Simulation summary

crystal	space group	case	method	remark	result	lab value
CsInO<sub>2</sub>	P4/nmm	-	r2SCAN	-	ΔE<sub>f</sub> -1.62 eV per atom	-
CaSiO(OH)<sub>3</sub>Cl	P1	-	r2SCAN+rVV10	-	density ρ 2.35 g cm⁻³; atomization energy per atom 4.81 eV per atom	-
Mg<sub>2</sub>TiGeO<sub>6</sub>	R3	(0001) biaxial strain, ε = -2%	HSE06	-	calculated lowest direct band-gap energy E<sub>dir</sub> 5.267 eV	-
zinc-blende boron monophosphide	F-43m	-	PBE0	-	calculated lowest direct band-gap energy E<sub>dir</sub> 5.137 eV	BP (F-43m): smallest direct gap 4.25 eV (film, photo- and electroreflectance)
cubic Laves phase lanthanum dialuminide	Fd-3m	-	r2SCAN	-	electron-phonon mass enhancement parameter λ 0.663; 300 K electron mean free path 4.344 nm	-
Li<sub>6</sub>GaAs<sub>3</sub>	R-3c	-	r2SCAN+D4	-	average volume per atom 18.1 Å3/atom	-
Li<sub>7</sub>B<sub>2</sub>	P-6m2	-	r2SCAN	-	average volume per atom 16.5 Å3/atom	-
ScPb<sub>2</sub>NbO<sub>6</sub>	P4/mmm	-	mBJ	doubtful	orientationally averaged effective hole mass (harmonic average) 0.600 mₑ	-
CrB-type calcium monosilicide	Cmcm	-	PBEsol	-	K<sub>0</sub> 57 GPa	-
ScRe<sub>4</sub>Si<sub>2</sub>	Cmmm	element: Sc	a learned potential, harmonic, on a structure that the potential relaxed and DFT didn't	-	lowest zone-center optical phonon frequency (MLIP, imaginary shown as negative) 139 cm^-1; ML-potential frequency of the top Gamma-point phonon excluding the LO shift 506 cm^-1; lowest vibrational wavenumber among modes that double the unit cell (machine-learned force field, negative when imaginary) 42 cm^-1; largest imaginary phonon frequency from a machine-learning potential (given as negative, 0 if none) 0 cm^-1; highest phonon frequency from a machine-learned interatomic potential 511 cm^-1; MLIP-predicted mean phonon wavenumber 211 cm^-1	-
MoCoSi	Pnma	-	r2SCAN	-	density ρ 8.13 g cm⁻³; atomization energy per atom 5.41 eV per atom; DOS(E<sub>F</sub>) 0.52 per eV per atom	-
hexagonal lanthanum oxysulphide	-	+2.4% biaxial (0001) strain at constant perpendicular cell length	LDA	doubtful	conduction-band effective mass 0.99 mₑ	-
NdIrP	I4<sub>1</sub>md	-	PBEsol	-	f-electron excitation energy to the unoccupied bands in the Hubbard-I approximation 4.7 eV	-
Sr<sub>3</sub>VO<sub>5</sub>	P4/mmm	-	r2SCAN+U+rVV10	-	density ρ 5.18 g cm⁻³; E<sub>hull</sub> (compound itself excluded from the hull) 14 meV/atom; DOS(E<sub>F</sub>) 0.09 per eV per atom	-
Mn4Rh5As	P4/m	double counting: fixed, kelvin: 600	PBEsol+DMFT at 600 K with a fixed double counting, paramagnetic	-	band gap of the paramagnetic state from DMFT 0.0 eV; maximum persistent local magnetic moment along one axis in the paramagnetic state (DMFT) 3.9 Bohr magnetons; maximum instantaneous local moment along a single axis (DMFT) 4.04 Bohr magnetons	-
Mn3Ge2O5(OH)4	P31m	-	r2SCAN+rVV10	-	ΔE<sub>f</sub> -1.64 eV per atom	-
Ca center in 1e18 cm⁻³ doped Ga<sub>16</sub>In<sub>20</sub>N<sub>36</sub> of thickness 700 nm	-	-	VASP (PBE+U)	-	trap energy E<sub>T</sub> − E<sub>V</sub> 0.4833 eV; log₁₀ of the SRH-limited carrier lifetime -9.20 s; voltage at open circuit 1.05 V; log10(J<sub>dark</sub>) -17.4 A/cm²	-
Zr<sub>6</sub>ZnN	R-3	-	r2SCAN	the magnetic order is undecided	maximum local magnetic moment 0.07 Bohr magnetons; J<sub>s</sub> 0.09 T; absolute value of the spin polarization at E<sub>F</sub> 9 %; energy by which FM order is favored over the best competing order 3 meV per magnetic atom	-
TaWCo<sub>6</sub>	P-6m2	-	r2SCAN	without LO-TO splitting	highest phonon wavenumber at q = 0 (without LO–TO splitting) 313 cm^-1	-
L12 Pt<sub>3</sub>In	Pm-3m	(001) biaxial strain, ε = -1%	vdW-DF-C09	-	DOS within ~0.2 eV of E<sub>F</sub> 0.746 states/eV per atom; Fermi-surface average of v<sub>F</sub> 3.949 10⁵ m/s; total energy per atom referenced to zero strain 2.660 meV/atom; mean in-plane stress σ<sub>∥</sub> (positive = tensile) -2.790 GPa	-
Ti2In	I4/mmm	-	PBEsol	-	lowest optical-branch frequency at the BZ center (negative for an imaginary mode) 121.8 cm^-1	-
Y<sub>2</sub>CuSnSb<sub>4</sub>	I-42m	-	r2SCAN	-	magnetization M 0.00 Bohr magnetons per atom	-
VCuSi<sub>2</sub>	P4/nmm	-	r2SCAN	-	E<sub>hull</sub> (compound itself excluded from the hull) 31 meV/atom	-
niobium dioxychloride (NbO<sub>2</sub>Cl)	Pnma	-	r2SCAN, of the electrons alone	-	linear birefringence 0.084; refractive index (RI) 1.990	-